We ran DFT-r2SCAN on Sn2Rh2Ba (#70) and found that its plasma frequency is 2.72 eV, its rms Fermi velocity is 3.21 ×10⁵ m/s, its resistivity times mean free path is 24.3 ×10⁻¹⁶ Ω m², its lowest plasma frequency is 2.54 eV, its highest plasma frequency is 3.03 eV and its resistivity times mean free path along best axis is 22.0 ×10⁻¹⁶ Ω m².
When AlYb2PbF9 (#2) is calculated with DFT-r2SCAN, the volume is 14.2 Å³ per atom.
We ran GW (G0W0@HSE06) on AlNaGeO4 (#82) and found that its calculated smallest direct gap is 7.916 eV.
We ran DFT-r2SCAN on SrBa2F6 (#71) and found that its distance to the next valence band is 0.00 eV.
We ran r²SCAN+U on UK3Cl7 (#8) and found that its energy above hull is 29 meV/atom and its density is 2.88 g/cm³.
We ran DFT-r2SCAN on La3InSn3 (C2/m) and found that its elastic constant (C11) is 108 GPa, its elastic constant (C12) is 39.5 GPa, its elastic constant (C13) is 18.4 GPa, its elastic constant (C22) is 90.6 GPa, its elastic constant (C23) is 53.8 GPa and its elastic constant (C33) is 97.7 GPa.
When GaCu2Sr (#59) is calculated with DFT-r2SCAN, the interband ε2 (0.5 eV) is 51, the interband ε2 (0.75 eV) is 42, the interband ε2 (1 eV) is 24, the interband ε2 (1.25 eV) is 15, the interband ε2 (1.5 eV) is 20 and the interband ε2 (2 eV) is 11.
When amorphous Ge50Si14Se36 is calculated with r²SCAN+rVV10 (remark: a learned potential made the glass; this method failed its lab check; its conductivities tend to be low), the Allen-Feldman thermal conductivity at 300 K is 0.238 W/(m K) and the thermal diffusivity at 300 K is 0.157 mm²/s.
We ran r²SCAN+U on TlAcFe2O6 (Imm2) and found that its formation energy is -2.02 eV per atom.
We ran r²SCAN+U on Sr2Fe2P3O12F2 (#2) and found that its mean electron effective mass is 5.30 electron masses.
Experiment gives CdSiO3 (P21/c) a volume of 12.62 Å³/atom (293 K, diffraction). We ran DFT-r2SCAN on CdSiO3 (P21/c) and found that its volume is 12.7 Å³ per atom.
We ran DFT-r2SCAN on IrCoV2Ge2 (#6) and found that its distance to the next valence band is 0.01 eV.
When CdNaAs (#62) is calculated with r²SCAN + SOC (remark: The undoped crystal's own electrons and holes change the coefficient by 10 μV/K or more up to 10¹⁹ per cm³ at 300 K, up to 10¹⁹ at 600 K and up to 10²⁰ at 900 K, and the second set's often at heavier doping and lower temperature too. Those values, of which some even have their sign reversed, hang on the gap, and on giving electrons and holes the same relaxation time. r2SCAN can close a real gap. HSE06 gives these bands a gap of 0.14 eV), the undoped conductivity over relaxation time (a, 600 K) is 0.90 ×10¹⁸ per Ω m s, the undoped conductivity over relaxation time (a, 900 K) is 1.7 ×10¹⁸ per Ω m s, the undoped conductivity over relaxation time (b, 300 K) is 0.40 ×10¹⁸ per Ω m s, the undoped conductivity over relaxation time (b, 600 K) is 1.2 ×10¹⁸ per Ω m s and the undoped conductivity over relaxation time (b, 900 K) is 2.2 ×10¹⁸ per Ω m s.
We ran DFT-r2SCAN on Ga2Pt9Co (#123) and found that its sizes of spin moments (with spin-orbit coupling, Co) is 2.40 μB and its net spin moment (with spin-orbit coupling) is 3.42 μB per formula unit.
We ran r²SCAN+rVV10 shifted to the HSE06 gap on UAgKSe3 (#63) and found that its calculated onset above band gap is 0.36 eV, its onset of direct absorption at 10 per μm is 2.55 eV, its direct absorption at 589 nm is 0.12 per μm and its efficiency of an ideal solar cell 0.5 μm thick by direct absorption is 14.9 %.
We ran DFT-r2SCAN on GaCdIO6 (#163) and found that its formation energy is -1.08 eV per atom.
When NbMnTl6S8 (#215) is calculated with r²SCAN+rVV10, the net magnetic moment is 0.12 μB per atom.
When P on Si's site next to P on Si's site in HfSiO4 (I41/amd) is calculated with DFT-HSE06 (remark: some electrons of P_Si–P_Si(-6) may be the host's own; P_Si–P_Si(-6) may not be converged; the host may rearrange around P_Si–P_Si(-6)), the net spin moment (charge -6) is 0 μB.
When Al6CuPt (#123) (P = 12 GPa) is calculated with DFT-PBEsol, the volume is 13.7 Å³ per atom.
When Cu2InAlSe2S2 (P1) is calculated with DFT-r2SCAN (remark: signs depend on the cell's orientation), the electrons' part of the Pockels coefficient (r41) is 0.40 pm/V, the electrons' part of the Pockels coefficient (r52) is 0.39 pm/V, the electrons' part of the Pockels coefficient (r63) is 0.40 pm/V, the electrons' part of the Pockels coefficient (r51) is -1.40 pm/V, the electrons' part of the Pockels coefficient (r11) is -1.17 pm/V and the electrons' part of the Pockels coefficient (r13) is -1.39 pm/V.
We ran r²SCAN+U+rVV10 on VMn3Br8 (#166) and found that its energy above hull is 0.0 meV/atom and its density is 4.45 g/cm³.
We ran DFT-r2SCAN on Sr3Pt4Zn4 (Immm) and found that its plasma frequency is 3.92 eV, its rms Fermi velocity is 5.89 ×10⁵ m/s, its resistivity times mean free path is 20.1 ×10⁻¹⁶ Ω m², its lowest plasma frequency is 3.56 eV, its highest plasma frequency is 4.50 eV and its resistivity times mean free path along best axis is 15.8 ×10⁻¹⁶ Ω m².
When an oxygen interstitial in A-type Y2O3 (growth conditions most conducive to defect formation) is calculated with r²SCAN with HSE06 band edges, the formation energy with Fermi level at valence band top (charge +2) is 1.61 eV, the formation energy with Fermi level at valence band top (charge +1) is 1.88 eV, the formation energy with Fermi level at valence band top (charge 0) is 1.65 eV and the formation energy with Fermi level at valence band top (charge -2) is 6.83 eV.
We ran DFT-HSE06 on FeVO4·H2O (P-1) and found that its sizes of the largest moments within atomic spheres (Fe) is 4.03 μB.
When CrIn2NaCl6 (#14) is calculated with DFT-HSE06, the calculated band gap is 2.54 eV.
We ran DFT-r2SCAN on η-carbide-type Fe3Mo3N and found that its elastic constant (C11) is 393 GPa, its elastic constant (C12) is 144 GPa and its elastic constant (C44) is 108 GPa.
We ran r²SCAN+U+rVV10 on NiMnI4 (R-3m) and found that its hole mass (in the ab plane) is 1.1 m_e.
When a (100) slab of SnAu4Pd5 (#83) is calculated with DFT-r2SCAN, the work function is 4.77 eV.
We ran DFT-r2SCAN on AlCo4Y (#216) and found that its permittivity at 633 nm (ε1) is -4.4 and its permittivity at 633 nm (ε2) is 24.
When PdV2S4 (P-1) is calculated with DFT-r2SCAN, the largest spin moment within a sphere is 1.51 μB.
When BiAgSr2 (#123) is calculated with r²SCAN+rVV10, the states at the Fermi level is 0.30 per eV per atom.
When Cu2W5V3 (#99) is calculated with DFT-r2SCAN, the net magnetic moment is 0.00 μB per atom.